crystal, symmetry, method, remark, result, experimental value
CaMg, Cmmm, DFT-PBEsol, -, average linear thermal expansion coefficient at 300 K 21.36 ppm/°C; average Grüneisen parameter at 300 K 1.266; heat capacity at constant pressure (300 K) 50.28 J/(mol K); entropy at 298.15 K 74.58 J/(mol K), -
rock-salt NaH, -, DFT (LDA), doubtful, average linear thermal expansion coefficient at 300 K 31.17 ppm/°C; average Grüneisen parameter at 300 K 1.202; heat capacity at constant pressure (300 K) 34.46 J/(mol K); entropy at 298.15 K 36.32 J/(mol K), "linear thermal expansion coefficient = 64 10⁻⁶/K (300 to 673 K), heat capacity = 36.39 J/(mol K) (298 K), standard entropy = 40 J/(mol K) (298.15 K, evaluated compilation)"
SrCu2Si2, Fmmm, DFT-PBEsol, -, average linear thermal expansion coefficient at 300 K 13.14 ppm/°C; average Grüneisen parameter at 300 K 1.634; heat capacity at constant pressure (300 K) 118.25 J/(mol K); entropy at 298.15 K 152.35 J/(mol K), -
Nb3Rh, Pm-3n, DFT-PBEsol, -, average linear thermal expansion coefficient at 300 K 5.682 ppm/°C; average Grüneisen parameter at 300 K 1.552; heat capacity at constant pressure (300 K) 97.64 J/(mol K); entropy at 298.15 K 133.40 J/(mol K), -
Cu2GaBS4, I-4, DFT (r2SCAN), -, average linear thermal expansion coefficient at 300 K 8.457 ppm/°C; average Grüneisen parameter at 300 K 1.251; heat capacity at constant pressure (300 K) 169.36 J/(mol K); entropy at 298.15 K 200.16 J/(mol K), -
chalcopyrite MgGeAs2, -, DFT-PBEsol, -, average linear thermal expansion coefficient at 300 K 3.590 ppm/°C; average Grüneisen parameter at 300 K 0.392; heat capacity at constant pressure (300 K) 92.40 J/(mol K); entropy at 298.15 K 133.36 J/(mol K), -
thortveitite-type In2Si2O7, -, DFT-PBEsol, -, average linear thermal expansion coefficient at 300 K 2.200 ppm/°C; average Grüneisen parameter at 300 K 0.444; heat capacity at constant pressure (300 K) 189.5 J/(mol K); entropy at 298.15 K 189.5 J/(mol K), -
rock-salt CaTe, Fm-3m, DFT-PBEsol, -, average linear thermal expansion coefficient at 300 K 15.57 ppm/°C; average Grüneisen parameter at 300 K 1.477; heat capacity at constant pressure (300 K) 49.22 J/(mol K); entropy at 298.15 K 80.78 J/(mol K), "standard entropy = 80.8 J/(mol K) (B1, 298.15 K)"
corundum-type Ga2O3, -, DFT (r2SCAN), -, average linear thermal expansion coefficient at 300 K 6.513 ppm/°C; average Grüneisen parameter at 300 K 1.452; heat capacity at constant pressure (300 K) 92.85 J/(mol K); entropy at 298.15 K 80.00 J/(mol K), "linear thermal expansion coefficient = 11 10⁻⁶/K (α (corundum), powder, along c); Ga2O3 (C2/m): standard entropy = 85 J/(mol K) (298.15 K, evaluated compilation); Ga2O3 (β, C2/m): heat capacity = 92.05 J/(mol K) (300.79 K, corrected for impurities)"
GaBN2, Cm, DFT (r2SCAN), -, average linear thermal expansion coefficient at 300 K 4.287 ppm/°C; average Grüneisen parameter at 300 K 1.207; heat capacity at constant pressure (300 K) 56.84 J/(mol K); entropy at 298.15 K 41.12 J/(mol K), -
Sr2Ge, Fm-3m, DFT-PBEsol, -, average linear thermal expansion coefficient at 300 K 15.64 ppm/°C; average Grüneisen parameter at 300 K 1.242; heat capacity at constant pressure (300 K) 74.58 J/(mol K); entropy at 298.15 K 134.76 J/(mol K); lowest q = 0 optical phonon frequency ν_opt (minus sign if imaginary) 122.9 cm^-1, -
OsRu3Se8, R-3, DFT-PBEsol, -, average linear thermal expansion coefficient at 300 K 6.760 ppm/°C; average Grüneisen parameter at 300 K 1.538; heat capacity at constant pressure (300 K) 276.8 J/(mol K); entropy at 298.15 K 325.1 J/(mol K), -
fluorite-type AuIn2, -, DFT (r2SCAN), -, average linear thermal expansion coefficient at 300 K 19.52 ppm/°C; average Grüneisen parameter at 300 K 2.255; heat capacity at constant pressure (300 K) 77.07 J/(mol K); entropy at 298.15 K 140.76 J/(mol K), -
CaMgTl2, Fm-3m, DFT-PBEsol, "doubtful: the k-mesh, or the interpolation on it, may be too coarse", average linear thermal expansion coefficient at 300 K 23.89 ppm/°C; average Grüneisen parameter at 300 K 1.804; heat capacity at constant pressure (300 K) 100.96 J/(mol K); entropy at 298.15 K 186.64 J/(mol K), -
Mo3C2P, R32, DFT (r2SCAN), -, average linear thermal expansion coefficient at 300 K 4.882 ppm/°C; average Grüneisen parameter at 300 K 1.572; heat capacity at constant pressure (300 K) 117.00 J/(mol K); entropy at 298.15 K 100.68 J/(mol K), -
antifluorite Na2O, -, PET-OMAD-S (machine-learned potential), -, average linear thermal expansion coefficient at 300 K 25.95 ppm/°C; average Grüneisen parameter at 300 K 1.410; heat capacity at constant pressure (300 K) 69.39 J/(mol K); entropy at 298.15 K 76.56 J/(mol K), "heat capacity = 71.43 J/(mol K) (298.15 K), standard entropy = 72.8 J/(mol K) (298 K)"